Calculated properties

| compound | symmetry | case | method | remark | result | observed |
|---|---|---|---|---|---|---|
| I-4 Ni3P(100) on C2/c Li3TaO4(001), fit 2 | - | - | r²SCAN+rVV10 with HSE06 band edges | this method failed a lab check: a barrier's change between two metals on one substrate | Ec − EF at the interface 2.36 eV; EF − Ev at the interface 3.80 eV | - |
| Ba1 S5 Sn2 | Pccn | at a temperature of 300 K | r²SCAN+rVV10 | - | median group velocity of heat-carrying phonons along the direction of highest thermal conductivity 1.6 km s⁻¹; κ-weighted median phonon lifetime for transport along the most conductive direction 9.1 ps | - |
| amorphous Sn75W13In12 oxide | - | - | r²SCAN+rVV10 | a learned potential made the glass | high-frequency dielectric constant ε∞ 4.34; static permittivity εs 15.3 | - |
| amorphous Sb–Te–Se (11 at.% Sb, 50 at.% Te and 39 at.% Se) | - | - | r²SCAN+rVV10 | a learned potential made the glass; this method failed its lab check; its conductivities tend to be low | diffuson thermal conductivity (Allen-Feldman) at room temperature 0.151 W/m-K; thermal diffusivity D at room temperature 0.124 mm²/s | - |
| Ag2 Ca1 Ge1 S4 | I222 | +1.5% [100] uniaxial strain | GW (G0W0@HSE06) | - | calculated energy gap 1.55 eV | - |
| Sb3 Ti2 Zn1 | P-4m2 | - | r²SCAN | - | calculated electronic band gap Eg with SOC included 0.00 eV | - |
| Sn3 Ta1 Ti12 | Pmmm | - | r²SCAN | - | titanium 3d density of states at the Fermi energy per eV per titanium atom 1.08; tantalum 5d density of states at the Fermi energy per eV per tantalum atom 0.60; tin 5s density of states at the Fermi energy per eV per tin atom 0.016; tin 5p density of states at the Fermi energy per eV per tin atom 0.17 | - |
| Y2Ru2O7 pyrochlore | - | at a temperature of 300 K | r²SCAN | - | 50% thermal conductivity accumulation frequency 59 1/cm; 90% thermal conductivity accumulation frequency 160 1/cm | - |
| C1 Hf4 N1 | Cmmm | - | HSE | - | electronic DOS in a window of about ±0.2 eV centered on the Fermi energy 0.329 states/eV per atom | - |
| P1 Ru1 Ta1 | Pnma | Cr_Ru, substituted fraction x = 1/8 | HSE | doubtful: the cell isn't fully relaxed | electronic DOS in a window of about ±0.4 eV centered on the Fermi energy 0.290 states/eV per atom | - |
| BaPtPb3 | I4mm | - | r²SCAN+SOC | doubtful | electronic DOS in a window of about ±0.2 eV centered on the Fermi energy 0.307 states/eV per atom | - |
| film of TiN(100) on AlNbO4(001) | - | - | r²SCAN+rVV10 with HSE06 band edges | this method failed a lab check: a barrier's change between two metals on one substrate | Ec − EF at the interface 0.372 eV; EF − Ev at the interface 4.74 eV | - |
| Au4 Ba2 In1 Sn3 | P-4m2 | - | r²SCAN | - | bulk resistivity times mean free path along the axis where the product is largest 25.1 ×10⁻¹⁶ Ω m² | - |
| Bi3 Se6 Y1 | P21/m | - | r²SCAN+rVV10 | - | formation energy relative to the convex hull 23 meV atom⁻¹; atomization energy per atom 3.67 eV per atom; ρ 6.98 g/cm3; heat of formation with spin-orbit effects included -0.777 eV per atom | - |
| Al1 Ga7 P8 | F-43m | P_i, at the chemical potential limit most favorable to the defect | r²SCAN with HSE06 band edges | - | E_form (EF at midgap) 3.56 eV | - |
| C1 Mg4 N4 | Pnma | - | r²SCAN | - | volume 11.1 Å3/atom | - |
| LaMg2AgAu4 | R-3m | - | r²SCAN | - | DOS(EF) 0.41 per eV per atom | - |
| Cs1 H2 N1 O3 S1 | P21/c | - | r²SCAN | - | formation energy relative to the convex hull 60 meV atom⁻¹; atomization energy per atom 3.95 eV per atom; ρ 3.21 g/cm3 | - |
| Fe2Pt | C2/m | - | r²SCAN | - | absolute local spin moment on Fe including SOC 3.12 Bohr magnetons; absolute local spin moment on Pt including SOC 0.39 Bohr magnetons; net spin magnetic moment including spin–orbit interaction 6.38 μB per formula unit | - |
| Pd1 Pt1 Rh6 | C2/m | - | r²SCAN | - | formation energy per atom 0.03 eV per atom | - |
| Mg1 Ni1 O4 Sn1 | Imma | - | r²SCAN+U | - | one-dimensional r.m.s. amplitude of vibration of magnesium atoms at 298 K 0.072 Å; one-dimensional r.m.s. amplitude of vibration of nickel atoms at 298 K 0.066 Å; one-dimensional r.m.s. amplitude of vibration of tin atoms at 298 K 0.059 Å; one-dimensional r.m.s. amplitude of vibration of oxygen atoms at 298 K 0.072 Å | - |
| Al2 B1 Ga1 N4 | I-4 | - | M05 | - | calculated energy gap 5.18 eV | - |
| Cs1 In1 O7 P2 | P21/c | - | r²SCAN | - | Froehlich coupling parameter of the electron polaron 3.05; binding energy of the electron polaron 148 meV; electron-polaron mass m_pol 0.95 m0; Fröhlich polaron coupling constant for holes 9.30; mean energy of the longitudinal polar phonons 46 meV | - |
| Co2 Ir1 Ta1 | I-4m2 | - | r²SCAN | - | density of states at the Fermi energy including spin-orbit interaction 0.77 per eV per atom; cohesive energy including spin-orbit coupling 6.07 eV per atom | - |
| Pt5AuZn6 | Cmmm | - | r²SCAN | - | R at λ = 450 nm 48 %; R at λ = 550 nm 55 %; R at λ = 633 nm 60 %; R at λ = 650 nm 61 % | - |
| C10H20MnO12 | P-1 | - | r²SCAN+U+rVV10 | - | volume 8.4 Å3/atom | volume 8.99 Å³/atom (293 K, diffraction) |
| Ti2CrMnIr2Al2 | P-4m2 | - | r²SCAN | - | formation energy per atom -0.75 eV per atom | - |
| Dy3Au3Sb4 | I-43d | - | r²SCAN | - | 5p-projected electron count per Sb site in the occupied bands 3.7; centre of gravity of the occupied Sb 5p states with respect to the top of the valence band -2.70 eV | - |
| C20H14Br2 | P21/c | - | r²SCAN+rVV10 | - | m*_DOS (electrons) 11 m0; conduction-band effective DOS at room temperature 8.9e+20 per cm³; energy separation between the two lowest conduction bands 0.00 eV; mh* 2.9 m0; density of states effective mass of holes 4.6 m0; effective density of states for holes at room temperature 2.5e+20 per cm³ | - |
| Mo1 Nb15 O41 | C2 | - | r²SCAN | - | average partial charge on niobium by Bader partitioning 2.91 e; average partial charge on molybdenum by Bader partitioning 2.77 e; average partial charge on oxygen by Bader partitioning -1.13 e | - |
| Ni1 O3 V1 | P-1 | at a temperature of 600 K | r²SCAN+U | - | heat-carrier mean free path (median) 20 nm; median group speed of heat-conducting phonon modes 3.8 km s⁻¹; median relaxation time of heat-carrying phonons 4.2 ps | - |
| amorphous Ge–Sb–Te (36 at.% Ge, 34 at.% Sb and 30 at.% Te) | - | - | r²SCAN+rVV10 | a learned potential made the glass | mass density 5.750 g/cm3; Young's modulus of elasticity 35.000 GPa; average number of nearest neighbors per atom 3.183; average distance between bonded atoms 2.727 Å; ΔEf 0.098 eV per atom | - |